First-principles data

Crystal & Space group & Case & Functional & Remark & Result & measured \\
\hline
SnCdAsP & I2$_1$2$_1$2$_1$ & - & r²SCAN+rVV10 & - & bulk modulus 62 GPa & - \\
Ag$_2$GeS$_3$ & Cc & -1% isotropic strain within the (010) plane & DFT-HSE06 & - & calculated smallest direct gap 1.632 eV; energy relative to the unstrained cell 1.139 meV/atom; mean in-plane stress, positive in tension -0.804 GPa & unstrained Ag2GeS3 (Cmc21): smallest direct gap = 2.13 eV (powder, UV-vis diffuse reflectance) \\
P-3m1 HfS2(0001) on P21/m V2O5(001) & - & - & r²SCAN+rVV10 with HSE06 band edges & - & valence offset (film less substrate) 2.26 eV; conduction offset (film less substrate) 1.27 eV & - \\
film of fcc Cu(111) on hexagonal YCu$_5$(0001) & - & - & r²SCAN+rVV10 & - & work of separation 3.44 J/m²; shortest distance across 2.47 Å; contact potential 0.336 eV & - \\
In$_8$IrLa$_2$ & P4/mmm & - & DFT-r2SCAN & - & interband ε2 (3 eV) 9.2; interband ε2 (5 eV) 8.8 & - \\
AlRhRu & Cmcm & - & DFT (LDA) & - & energy of formation -0.22 eV per atom & - \\
4H-silicon carbide & - & Sr substitutional on Si, Wyckoff position 2a at (0, 0, 0), chemical potentials most favourable to the defect & r²SCAN with HSE06 band edges & further charges may be stable & formation energy with Fermi level in mid gap 7.27 eV & - \\
Sr$_2$SiO$_3$Cl$_2$ & I4/m & - & DFT-r2SCAN & - & bulk over shear modulus 2.43; longitudinal sound speed 5.21 km/s; transverse sound speed 2.69 km/s; mean sound speed 3.01 km/s; Debye temperature 337 K; minimum lattice thermal conductivity 0.84 W/(m K) & - \\
C$_{16}$H$_{16}$O$_2$ & P2$_1$/c & - & r²SCAN+rVV10 & - & electron density of states mass 6.1 m_e; effective density of conduction states at 300 K 3.8e+20 per cm³; distance to the next conduction band 0.00 eV; hole mass 9.1 m_e; hole density of states mass 8.0 m_e; effective density of valence states at 300 K 5.6e+20 per cm³ & - \\
ZnPt$_4$Sc$_3$ & P4/mmm & - & DFT-r2SCAN & - & states at the Fermi level 0.40 per eV per atom & - \\
CrAg$_6$SiO$_8$(101) & I4$_1$/amd & top layer O (out of AgSiO$_2$), then Ag & DFT-r2SCAN & - & work function 6.14 eV & - \\
Zr$_2$AsTe$_2$ & R$\bar{3}$m & - & r²SCAN+rVV10 & - & energy of formation -1.19 eV per atom & - \\